First-principles data

LaS (100) on SrZn2As2 (10-11) / r2SCAN+rVV10 (remark: this method failed a lab check: work of separation) / interface separation energy 1.00 J m⁻²
trigonal Zn3Li (#164) / r2SCAN / formation energy -0.14 eV atom⁻¹
La2Fe2AlSiC (Cm) / HSE06 / polycrystalline longitudinal sound velocity 5.123 km s⁻¹ / transverse acoustic velocity vT in polycrystalline form 2.974 km s⁻¹ / elastic-constant Debye temperature TD 374.4 K
tetragonal Cd2TeSe (#115) / r2SCAN+rVV10 and r2SCAN / effective e33 along the optimum direction 0.16 C/m² / maximum longitudinal piezoelectric strain coefficient 4.1 pC/N / maximum piezoelectric strain constant in shear 7.4 pC/N / magnitude of the hydrostatic piezoelectric coefficient dh 0.0 pC/N / longitudinal g_max 44.7 mV m/N / maximum k_t² 0.4 %
jeppeite (Ti6K2O13) (#12), with r2SCAN cell and atomic positions / PBE0 / computed bandgap 5.26 eV; vs measured: band gap = 3.5 eV (powder)
In4Sn3O12 (P1), electrons / HSE06 with spin–orbit coupling / maximum S²σ/τ at 300 K 1.9 ×10¹⁰ W/(m K² s) / maximum S²σ/τ at 600 K 5.3 ×10¹⁰ W/(m K² s) / maximum S²σ/τ at 900 K 9.5 ×10¹⁰ W/(m K² s)
GeS2 (Cc) / r2SCAN+rVV10 / cell volume per atom 25.2 Å^3/atom; vs measured: GeS2 (I-42d): volume = 22.88 Å³/atom (diffraction)
Ti2N2BrCl (Pmm2) / r2SCAN+rVV10 / computed bandgap 0.89 eV
monoclinic HgTl2Br8 (#12) / HSE06 / computed bandgap 2.19 eV
monoclinic Pb2K2S3 (#12) / LC-ωPBE / computed bandgap 6.03 eV
orthorhombic Zr6C4P (#63) / r2SCAN / N(EF) 0.18 per eV per atom
SnF4 (001)/LaOF (001) junction / r2SCAN+rVV10 with HSE06 band edges / valence-band edge of the film above that of the substrate -4.67 eV / conduction-band edge of the film above that of the substrate -5.52 eV